DFT results

hybrid DFT (HSE06) run on CaSiN2 (calcium silicon nitride) [#122] finished: HSE06 IIR of the most intense line = 1267 km/mol per formula unit, ΣI_IR/V (all modes, HSE06) = 98.10 km/mol per Å³, relative contribution of the most intense peak to the total infrared intensity at the HSE06 level = 27 %, highest zone-centre vibrational wavenumber from HSE06, excluding the LO shift = 936 cm⁻¹
PET-OMAD-S+D3(BJ) (machine-learned potential) run on CGa4Cl6O [#160], under 1 GPa pressure finished: mean atomic volume = 22.7 A^3/atom
DFT (r2SCAN) run on Na2ScInSi4O12 [#5] finished: electronic band gap at the r2SCAN level without SOC = 5.23 eV
r²SCAN with HSE06 band edges run on SrAl4O7 (strontium dialuminate) [#15], Vac_Sr defect (remark: further charges may be stable) finished: number of unpaired electrons in the -1 charge state = 1, number of unpaired electrons in the -2 charge state = 0.00
EV93 run on Bi2Se2Te [Pm] finished: calculated Eg = 0.74 eV [experiment: Bi2Se2Te (alloy, R-3m): band gap 0.25 eV (ARPES at 10-80 K)]
MACE-MPA-0 (machine-learned potential) run on ordered K0.25Li1.75O [#215] finished: formation enthalpy = -1.61 eV atom⁻¹
TM run on Sr3Ga3Ge2TaO14 [#150], (0001) in-plane biaxial strain of +3% (remark: doubtful) finished: hole eff. mass (directional harmonic avg.) = 3.047 m₀
r²SCAN+rVV10 run on Cs2NaLuAt6 [#225] finished: mean net atomic charge of Cs from Bader analysis = 0.85 e, mean net atomic charge of Na from Bader analysis = 0.85 e, mean net atomic charge of Lu from Bader analysis = 1.85 e, mean net atomic charge of At from Bader analysis = -0.73 e
HISS run on RhIn2 [#225], (111) surface, 10.9 Å slab finished: N(E) within ~0.2 eV of EF = 0.477 states/eV per atom
DFT (r2SCAN) run on Co2Ni [#63], (001) surface, Co2Ni-terminated, with Co2Ni beneath finished: local magnetic moment of the topmost Co atoms = 2.01 μ_B, local magnetic moment of the topmost Ni atoms = 0.81 μ_B
DFT (r2SCAN) run on FePd2Ag [#166] finished: formation enthalpy = -0.08 eV atom⁻¹
DFT (r2SCAN) run on UGeH [#63] finished: mean net atomic charge of U from Bader analysis = 1.53 e, mean net atomic charge of Ge from Bader analysis = -0.89 e, mean net atomic charge of H from Bader analysis = -0.64 e
r²SCAN+U run on BaMgCoF6 [C2/c] finished: B/G = 2.78, longitudinal wave velocity = 4.93 km s⁻¹, shear-wave speed cs = 2.43 km s⁻¹, average sound speed v_avg = 2.73 km s⁻¹, Debye temperature TD = 327 K, κph,min = 0.88 W/m·K
DFT (r2SCAN) run on Ba2Ir3CuSb4 [P-4m2] finished: mean net atomic charge of Ba from Bader analysis = 1.27 e, mean net atomic charge of Ir from Bader analysis = -1.07 e, mean net atomic charge of Cu from Bader analysis = -0.01 e, mean net atomic charge of Sb from Bader analysis = 0.17 e
r²SCAN with HSE06 band edges run on BaAg2PdF6 [#12], Vac_Ba defect, Δμ at the growth limit of lowest defect ΔHf finished: formation energy at the VBM for charge state +2 = 1.30 eV, formation energy at the VBM for charge state 0 = 0.49 eV, formation energy at the VBM for charge state -1 = 1.76 eV, formation energy at the VBM for charge state -2 = 3.58 eV
r²SCAN+rVV10 run on Sb4TeS2 [R-3m] finished: formation enthalpy = -0.10 eV atom⁻¹
DFT (r2SCAN) run on TlAgNpS3 [#63] finished: dNN(Ag–S) = 2.47 Å, dNN(Np–S) = 2.73 Å, dNN(Tl–S) = 3.16 Å
HSEsol run on Mn4NiAuN2 [#187], (11-20) surface, 5.6 Å slab (remark: doubtful: it includes the strain energy of another functional's geometry) finished: specific surface energy = 1.52 J/m^2
DFT (r2SCAN) run on Ac5Pb3Ge [#193], (11-20) surface finished: vacuum work function = 3.37 eV
DFT (r2SCAN) run on Dy3Cu4Sn4 [#71], (100) surface, Dy3Cu4Sn4-terminated, with Dy3Cu4Sn4 beneath finished: half the trace of the surface stress tensor (tensile positive) = 1.7 N/m
r²SCAN with HSE06 band edges run on crystalline Ta3YN4 on amorphous HfO2 with 2 O/nm² between them (remark: a learned potential made the glass; doubtful) finished: Schottky barrier to the valence band = 4.181 eV
DFT (r2SCAN) run on SiB20P20 [#1] finished: mass density = 2.95 g/cm3, formation energy ΔEcp relative to the most competing phases = 22 meV/atom, energy of cohesion = 5.24 eV atom⁻¹
DFT (r2SCAN) run on Hf4Al2CN [#164] finished: modulus of elasticity in shear = 113 GPa, elastic modulus = 273 GPa, Poisson ratio (ν) = 0.21, mass density = 10.3 g/cm3, inverse volume compressibility = 154 GPa, elastic anisotropy (universal index) = 0.11
HSE06 + SOC run on 1T-ZrS2 [P-3m1], holes finished: largest ratio of power factor to scattering time at 300 K = 11 ×10¹⁰ W/(m K² s), largest ratio of power factor to scattering time at 600 K = 24 ×10¹⁰ W/(m K² s), largest ratio of power factor to scattering time at 900 K = 52 ×10¹⁰ W/(m K² s)